Task: estimate the SevenNet-0 (machine-learned potential) result for CdAu₂Sr (R3̄m).
Answer: mean atomic volume 26 Å^3/atom

Q: What does r2SCAN meta-GGA give for Ti₃Sr₄O₁₀ (I4/mmm)?
A: The mean atomic volume is 13 Å^3/atom.

Q: What does r2SCAN+rVV10 give for Pu₂NI₃ (C2/m)?
A: The mean atomic volume is 31 Å^3/atom.

Q: What does DFT (PBEsol) give for In2Al3P5 (R3m) (-1.5% biaxial strain in the (10-10) plane)?
A: The mean atomic volume is 22 Å^3/atom.

Q: What does r2SCAN+rVV10 give for C₂₂H₁₀Cl₄N₂ (P1̄)?
A: The mean atomic volume is 12 Å^3/atom.
As measured, C22H10Cl4N2 (P-1) has a volume of 12.57 Å³/atom (174 K, diffraction).

Q: What does r2SCAN+rVV10 give for InBa₃Sb₃ (Cmce)?
A: The mean atomic volume is 40 Å^3/atom.

Q: What does r2SCAN meta-GGA give for NiNbSrAs₂ (I4̄m2)?
A: The mean atomic volume is 21 Å^3/atom.

Task: estimate the r2SCAN meta-GGA result for SrCuN (Pnma).
Answer: mean atomic volume 18 Å^3/atom
As measured, it has a volume of 17.92 Å³/atom (diffraction).

Task: estimate the r2SCAN+rVV10 result for Sn₂Cu₃O₅ (P2₁/c).
Answer: mean atomic volume 11 Å^3/atom

Q: What does r2SCAN meta-GGA give for CuNi₃La₆ (P2₁/m)?
A: The mean atomic volume is 28 Å^3/atom.

Q: What does GAM give for Ga₂Pd₂MgCa (P3̄m1) (remark: doubtful: it relaxed to a cell whose proportions differ from the given one's by over 8%)?
A: The mean atomic volume is 20 Å^3/atom.

Task: estimate the r2SCAN+rVV10 result for ZrPt4S7Se3 (P3m1) (+0.8% biaxial strain in the (0001) plane).
Answer: mean atomic volume 20 Å^3/atom